Calculated properties

compound & symmetry & theory & K0 [GPa] & measured \\
\hline
tetragonal InZn2LiS4 & #82 & r²SCAN+rVV10 & 61 & - \\
Zr4CoGa3 & Pmm2 & PET-OMat-S (machine-learned potential) & 117 & - \\
monoclinic BaTeSe3 & #14 & r²SCAN+rVV10 & 31 & - \\
orthorhombic Al7Fe2MgLa & #55 & r²SCAN & 87 & - \\
cubic strontium nitride & #206 & r²SCAN+rVV10 & 56 & - \\
tetragonal GaZn2Rh4V & #123 & r²SCAN & 220 & - \\
tetragonal Al2ZnTa & #123 & HSE06 & 136 & - \\
trigonal Ga2ZnGeO6 & #164 & rVV10 & 83 & - \\
trigonal Sn3Sr9O2 & #164 & r²SCAN & 38 & - \\
orthorhombic Al8Co2Pr & #55 & r²SCAN & 111 & - \\
monoclinic Ni4Ca3Si2 & #12 & r²SCAN & 79 & - \\
monoclinic NbZrO4 & #12 & r²SCAN+rVV10 & 183 & - \\
orthorhombic PtPdLa2Ge4 & #38 & r²SCAN & 101 & - \\
orthorhombic AuMnCr2N & #25 & r²SCAN & 143 & - \\
HfTi5N4 & C2/m & r²SCAN & 216 & - \\
Mo5RuPtAl & Pmm2 & PET-OMat-S (machine-learned potential) & 233 & - \\
B2 FeTi & - & r²SCAN & 207 & - \\
ScYPtGa & Amm2 & PBEsol & 90 & - \\
tetragonal Cu4Ni4Pt & #139 & r²SCAN & 203 & - \\
KCeSiS4 & P21 & r²SCAN+rVV10 & 26 & - \\
triclinic V7InO18 & #1 & r²SCAN+U & 15 & - \\
tetragonal BeAg2GeO4 & #82 & r²SCAN & 130 & - \\
tetragonal BiCu2Pd5 & #139 & r²SCAN & 155 & - \\
tetragonal Zn2CdSeTe2 & #119 & Stillinger-Weber (force field) & 56 & - \\
triclinic AlInCuLiTe3S & #1 & PET-OMAD-S+D3(BJ) (machine-learned potential) & 47 & - \\
triclinic CuWO4 & P-1 & vdW-DF-cx, Reuss's bound, as under hydrostatic pressure & 85 & bulk modulus = 139 GPa (triclinic cuproscheelite, high-pressure powder x-ray diffraction) \\
orthorhombic TiCaN2 & #59 & r²SCAN & 130 & - \\
orthorhombic SrBa3Si2 & #26 & r²SCAN & 24 & - \\
trigonal SnAs4Se7 & #164 & rev-vdW-DF2 & 44 & - \\
tetragonal AlPt2ScCa & #119 & r²SCAN & 103 & - \\
rhombohedral Al3Cu4 & #148 & r²SCAN & 142 & - \\
rhombohedral GaBa & #166 & r²SCAN & 19 & - \\